{"formula": "(011̄2)-oriented Li₂PbTe₂ surface", "sg": "P3̄m1, No. 164", "xc": "DFT (r2SCAN)", "surface energy [J/m^2]": 0.29}
{"formula": "SrCuSn₂", "sg": "Cmcm, No. 63", "xc": "DFT (r2SCAN)", "ħω_p [eV]": 4.7, "RMS Fermi speed [×10⁶ m/s]": 0.80, "total DOS at the Fermi level (both spins) [per eV per atom]": 0.34, "λe-ph": 0.46, "electron–phonon transport coupling constant λtr": 0.48, "median phonon energy weighted by α_tr²F(ω)/ω [meV]": 8.6}
{"formula": "rhombohedral LaCuO₃ (011̄2)/hexagonal MoN (101̄0) interface", "xc": "r2SCAN+rVV10", "interface separation energy [J/m^2]": 4.58, "shortest interfacial contact distance [Å]": 1.84, "contact potential difference (CPD) [eV]": 2.13}
{"formula": "FePt12Al3", "sg": "P4/mmm", "xc": "DFT (r2SCAN)", "DOS at EF with SOC [per eV per atom]": 0.69, "E_coh with spin-orbit coupling [eV/atom]": 5.41}
{"formula": "Sb₁₁S₁₈", "sg": "P1, No. 1", "xc": "r2SCAN+rVV10", "elastic stiffness constant C45 [GPa]": 1.4, "elastic stiffness constant C46 [GPa]": 1.0, "elastic stiffness constant C56 [GPa]": -1.6}
{"formula": "(112̄0)-oriented Ba₄IrO₆ surface", "sg": "R3̄c, No. 167", "case": "top layer 2 Ba, then 2 O", "xc": "DFT (r2SCAN)", "directionally averaged tensile surface stress [N/m]": 0.9}
{"formula": "Pu(OH)2Br", "sg": "P21/m", "xc": "r2SCAN+U", "energy above hull (E_hull) [meV per atom]": 0.0, "density ρ [g cm⁻³]": 7.32}
{"formula": "MgP4O11", "sg": "P21/c", "xc": "DFT (r2SCAN)", "Fröhlich polaron constant α of conduction electrons": 2.09, "electron polaron binding energy [meV]": 185, "electron polaron mass [m_e]": 0.84, "Fröhlich coupling constant α for holes": 9.55, "average longitudinal optical (LO) phonon energy [meV]": 87}
{"formula": "NbInSb", "sg": "Fddd, No. 70", "xc": "DFT (r2SCAN)", "average Bader volume of Nb [Å³]": 17.1, "average Bader volume of In [Å³]": 23.1, "average Bader volume of Sb [Å³]": 27.3}
{"formula": "IrTe₈I₅", "sg": "P1̄, No. 2", "xc": "r2SCAN+rVV10", "conduction-band density-of-states effective mass [m_e]": 0.71, "Nc at 300 K [cm^-3]": 1.5e+19, "energy separation to the next conduction band [eV]": 0.23, "effective mass of a hole (m*h) [m_e]": 1.6, "valence-band density-of-states effective mass [m_e]": 4.2, "effective density of states in the valence band at 300 K [cm^-3]": 2.1e+20}
{"formula": "Sc₂NiInO₆", "sg": "R3, No. 146", "xc": "DFT-PBEsol", "total magnetic moment per atom [μB/atom]": 0.10}
{"formula": "CaYPtZn", "sg": "Amm2, No. 38", "xc": "DFT (r2SCAN)", "elastic stiffness constant C11 [GPa]": 106, "elastic stiffness constant C12 [GPa]": 61.6, "elastic stiffness constant C13 [GPa]": 59.1, "elastic stiffness constant C22 [GPa]": 84.6, "elastic stiffness constant C23 [GPa]": 44.1, "elastic stiffness constant C33 [GPa]": 84.3}
{"formula": "FeO(OH)", "sg": "R3m", "xc": "r2SCAN+U", "average volume per atom [Å3/atom]": 9.4, "measured": "FeO(OH) (Cmc21): volume 9.32 Å³/atom (diffraction)"}
{"formula": "Cu₂NiSnS₄", "sg": "C2, No. 5", "xc": "DFT (r2SCAN)", "B/G": 2.64, "speed of sound (longitudinal) [km s⁻¹]": 4.93, "transverse sound velocity [km s⁻¹]": 2.47, "Debye velocity [km s⁻¹]": 2.77, "T_Debye [K]": 309, "κph,min [W/mK]": 0.77}
{"formula": "TlNiSO₄", "sg": "P2₁/m, No. 11", "xc": "hybrid DFT (HSE06)", "computed lowest direct bandgap [eV]": 2.22, "computed band gap with SOC [eV]": 1.89}
{"formula": "MgNiAl₂", "sg": "Cmcm, No. 63", "xc": "DFT (r2SCAN)", "Ni–Al nearest-neighbor distance [Å]": 2.45, "Mg–Ni nearest-neighbor distance [Å]": 2.58}
{"formula": "Tl2CaO4", "sg": "Cmcm", "xc": "hybrid DFT (HSE06)", "computed lowest direct bandgap [eV]": 1.32, "computed band gap with SOC [eV]": 1.02, "computed lowest direct energy gap with spin–orbit effects [eV]": 1.32}
{"formula": "CuCo₂Cl₆", "sg": "C2/c, No. 15", "xc": "r2SCAN+U+rVV10", "ΔHf [eV/atom]": -0.86}
{"formula": "ScWIr₆", "sg": "P4/mmm, No. 123", "xc": "DFT (r2SCAN)", "remark": "metallic, and in good metals electrons carry most of the heat", "B/G": 1.57, "speed of sound (longitudinal) [km s⁻¹]": 5.48, "transverse sound velocity [km s⁻¹]": 3.21, "Debye velocity [km s⁻¹]": 3.56, "T_Debye [K]": 433, "κph,min [W/mK]": 1.1}
{"formula": "W", "sg": "P6/mmm, No. 191", "xc": "DFT (r2SCAN)", "average volume per atom [Å3/atom]": 16.3, "measured": "W (Im-3m): volume 15.85 Å³/atom (298 K, diffraction)"}
{"formula": "NiAu₂", "sg": "Cmmm, No. 65", "xc": "EAM (force field)", "remark": "doubtful: it relaxed to a cell whose proportions differ from the given one's by over 8%", "average volume per atom [Å3/atom]": 15.1}
{"formula": "zinc-blende GaAs", "sg": "F4̄3m, No. 216", "xc": "hybrid DFT (HSE06)", "ΔHf [eV/atom]": -0.45, "measured": "formation enthalpy -17 kcal/mol (298 K)"}
{"formula": "interface of AlP₀.₄₃₇₅As₀.₅₆₂₅ with Al₀.₆₈₇₅In₀.₃₁₂₅P, pseudomorphic on GaAs(001)", "xc": "HSE06 with spin–orbit coupling", "conduction band step from the first layer to the second layer [eV]": 0.071, "valence band step from the second layer to the first layer [eV]": 0.102, "computed energy gap of the first layer [eV]": 1.914, "computed energy gap of the second layer [eV]": 2.087}
{"formula": "(112)-oriented CuAu-ordered InAlAs₂ surface", "xc": "r2SCAN+rVV10", "surface energy [J/m^2]": 0.82}